Calculated properties

| Crystal | Space group | System | Functional | Remark | Formation energy [eV atom⁻¹] | experimental value |
|---|---|---|---|---|---|---|
| SrNbWO6 | P21/c | - | r2SCAN meta-GGA | - | -2.8 | - |
| NaZnCdInS<sub>4</sub> | P1, No. 1 | P1 order with 80% unlike pairs | r2SCAN meta-GGA | - | -0.9 | - |
| MoRh2Zn | P4/mmm | - | PET-MAD-S 1.6 (machine-learned potential) | - | -0.3 | - |
| EuOs<sub>4</sub>Sb<sub>12</sub> | Im-3, No. 204 | - | r2SCAN+rVV10 | - | -0.2 | - |
| C<sub>3</sub>H<sub>6</sub>BiN<sub>9</sub>O | P2<sub>1</sub>/c, No. 14 | - | r2SCAN+rVV10 | - | 0.1 | - |
| Sr4Ir2Ga3 | C2/m | - | r2SCAN meta-GGA | - | -0.5 | - |
| BiSeBr | R3m, No. 160 | - | SOGGA | doubtful: it includes the strain energy of another functional's geometry | -0.6 | - |
| Cs<sub>2</sub>V<sub>2</sub>O(PO<sub>4</sub>)<sub>2</sub> | P-1, No. 2 | - | r2SCAN+U | - | -2.5 | - |
| Pd<sub>4</sub>CuAl | Cmmm, No. 65 | - | r2SCAN meta-GGA | - | -0.5 | - |
| MnRhCoZn | F-43m, No. 216 | - | PET-OMat-S (machine-learned potential) | - | -0.1 | - |
| Fe3PdP4 | Pm | - | r2SCAN meta-GGA | - | -0.4 | - |
| BaTa<sub>2</sub>Nb<sub>5</sub>O<sub>9</sub> | P4/mmm, No. 123 | - | GGA-PBEsol | - | -2.4 | - |
| Mg<sub>2</sub>Ag<sub>3</sub>Au<sub>3</sub> | Immm, No. 71 | - | r2SCAN meta-GGA | - | -0.3 | - |
| SrBiF<sub>5</sub> | C2/c, No. 15 | - | r2SCAN meta-GGA | - | -3.3 | - |
| Ba<sub>2</sub>AgTl<sub>4</sub>Al<sub>3</sub> | P-4m2, No. 115 | - | r2SCAN+rVV10 | - | -0.2 | - |
| CaVS<sub>3</sub> | Cmc2<sub>1</sub>, No. 36 | - | r2SCAN meta-GGA | doubtful: it includes the strain energy of another functional's geometry | -1.4 | - |
| La8Si3Sb3 | C2 | - | r2SCAN+rVV10 | - | -1.1 | - |
| LiH4WNS4 | I-4 | - | r2SCAN+D3(BJ) | - | -0.7 | - |
| FeNiIrGa | F-43m, No. 216 | - | r2SCAN meta-GGA | - | -0.3 | - |
| Ni<sub>5</sub>Al | P-62m, No. 189 | - | r2SCAN meta-GGA | - | -0.2 | - |
| RbZnSb | P6<sub>3</sub>/mmc, No. 194 | - | SevenNet-0+D3(BJ) (machine-learned potential) | - | -0.4 | - |
| Ba<sub>5</sub>IrAg<sub>2</sub> | C2/c, No. 15 | - | r2SCAN meta-GGA | - | -0.2 | - |
| Nb6RhNi | Pm-3 | - | DFT-LDA | - | -0.1 | - |
| HfWO<sub>4</sub> | Cmmm, No. 65 | - | OFR2 | - | -2.6 | - |
| YInGaAlAs4 | Pm | - | r2SCAN meta-GGA | - | -0.6 | - |
| La<sub>2</sub>PdCu<sub>5</sub> | P2<sub>1</sub>/m, No. 11 | - | r2SCAN meta-GGA | - | -0.3 | - |
| La<sub>3</sub>Pt<sub>4</sub> | R-3, No. 148 | - | r2SCAN+D4 | - | -1.2 | - |
| BeAl<sub>2</sub>O<sub>4</sub> | Pnma, No. 62 | - | r2SCANh | - | -3.3 | formation enthalpy = -2301 kJ/mol (298 K, Kubaschewski's thermochemical tables) |
| TaNiP | Pnma | - | r2SCAN meta-GGA | - | -0.8 | - |
| ordered MgW<sub>0.5</sub>Mo<sub>0.5</sub> | P4mm, No. 99 | - | MACE-MPA-0 (machine-learned potential) | - | 0.3 | - |
| HfAgAu3 | Amm2 | - | r2SCAN meta-GGA | - | -0.3 | - |
| CaCu2Si2 | I4/mmm | - | r2SCAN meta-GGA | - | -0.4 | - |